Calculations on Zr3Ga3C5 (P63/mmc) with DFT-PBEsol yield a ΔH_f of -0.30 eV atom⁻¹.
With DFT (r2SCAN), we obtain for Sr5Ga2Sb (I4/mcm) a ΔH_f of -0.66 eV atom⁻¹.
Calculations on CoGe4 (Ccce) with hybrid DFT (HSE06) yield a ΔH_f of 0.12 eV atom⁻¹.
Calculations on Cs2AgF4 (Cmce) with B3LYP yield a ΔH_f of -2.27 eV atom⁻¹.
Calculations on CaTi2N3 (Immm) with DFT (r2SCAN) yield a ΔH_f of -1.71 eV atom⁻¹.
Calculations on K4PaO5 (P-1) with DFT (r2SCAN) yield a ΔH_f of -2.34 eV atom⁻¹.
With MS2, we obtain for ScMnNiPt (F-43m) a ΔH_f of -0.57 eV atom⁻¹.
Calculations on Ti6TaPt5 (P2/m) with DFT (r2SCAN) yield a ΔH_f of -0.81 eV atom⁻¹.
Calculations on NbPd (Pmma) with DFT-PBEsol yield a ΔH_f of -0.30 eV atom⁻¹.
Calculations on Ruddlesden–Popper NaLaTiO4 with DFT (r2SCAN) yield a ΔH_f of -3.24 eV atom⁻¹.
Calculations on In3GaB4As6Sb2 (P1) with DFT-PBEsol yield a ΔH_f of 0.17 eV atom⁻¹.
Calculations on Pd2ZrIn (Fm-3m) with PET-OMATPES (a learned potential that was trained on r²SCAN), at its own relaxed structure and not DFT's yield a ΔH_f of -0.76 eV atom⁻¹.
With OFR2, we obtain for MgHfIr2 (P4/mmm) (remark: doubtful: it includes the strain energy of another functional's geometry) a ΔH_f of -0.84 eV atom⁻¹.
With DFT (r2SCAN), we obtain for Ir3Ge2 (Cmcm) a ΔH_f of -0.19 eV atom⁻¹.
With DFT (r2SCAN), we obtain for CdPdF6 (R-3) a ΔH_f of -1.87 eV atom⁻¹.
Calculations on CoFe2O4 (Imma) with hybrid DFT (HSE06) yield a ΔH_f of -1.72 eV atom⁻¹. Measurements on CoFe2O4 (Fd-3m) find a formation enthalpy of -1089 kJ/mol (298 K).
With DFT (r2SCAN), we obtain for CaAgTeCl (R-3m) (remark: doubtful: it includes the strain energy of another functional's geometry) a ΔH_f of -1.50 eV atom⁻¹.
With r²SCAN+rVV10, we obtain for hafnium monosilicide (P63/mmc) (remark: doubtful: it includes the strain energy of another functional's geometry) a ΔH_f of -0.18 eV atom⁻¹. Experiment gives HfSi (Pnma) a formation enthalpy of -142 kJ/mol, or -0.737 eV/atom (298 K).
With hybrid DFT (HSE06), we obtain for PdAgGa2 (P4/mmm) a ΔH_f of -0.34 eV atom⁻¹.
Calculations on LuLa3O (Pm-3m) with DFT (r2SCAN) yield a ΔH_f of -1.24 eV atom⁻¹.
Calculations on MgRuO4 (I41/a) with MS1 (remark: doubtful: it includes the strain energy of another functional's geometry) yield a ΔH_f of -1.39 eV atom⁻¹.
Calculations on tricalcium tungstate (P21/c) with DFT (r2SCAN) yield a ΔH_f of -3.07 eV atom⁻¹. As measured, it has a formation enthalpy of -2930 kJ/mol (298 K, thermochemical tables).
Calculations on Li9Al10O19 (R3) with DFT (r2SCAN) yield a ΔH_f of -2.88 eV atom⁻¹.
With B3LYP, we obtain for rocksalt europium monoselenide a ΔH_f of -2.31 eV atom⁻¹. Experimentally, EuSe (Fm-3m) has a formation enthalpy of -392.4 kJ/mol (rock-salt, 298 K).
With hybrid DFT (HSE06), we obtain for Sn2WMoS8 (P3m1) (remark: doubtful: it includes the strain energy of another functional's geometry) a ΔH_f of -0.37 eV atom⁻¹.
With DFT (r2SCAN), we obtain for SrAg5Sn2 (Immm) a ΔH_f of -0.15 eV atom⁻¹.
With r²SCAN+rVV10, we obtain for NpI2Cl3 (Imm2) a ΔH_f of -1.37 eV atom⁻¹.
With SevenNet-l3i5 (machine-learned potential), we obtain for Hf2TiSnTe2S6 (Pm) (remark: doubtful: it includes the strain energy of another functional's geometry) a ΔH_f of -1.06 eV atom⁻¹.
With MACE-MPA-0+D3(BJ) (machine-learned potential), we obtain for Cs2BaPb2Te4 (C2/m) a ΔH_f of -0.90 eV atom⁻¹.
Calculations on Ca7Cd3N2 (Cmmm) with DFT (r2SCAN) yield a ΔH_f of -0.64 eV atom⁻¹.
Calculations on K4Zr5O12 (P-3m1) with DFT (r2SCAN) yield a ΔH_f of -3.20 eV atom⁻¹.
Calculations on SrPd2In2 (I4/mmm) with DFT (r2SCAN) yield a ΔH_f of -0.67 eV atom⁻¹.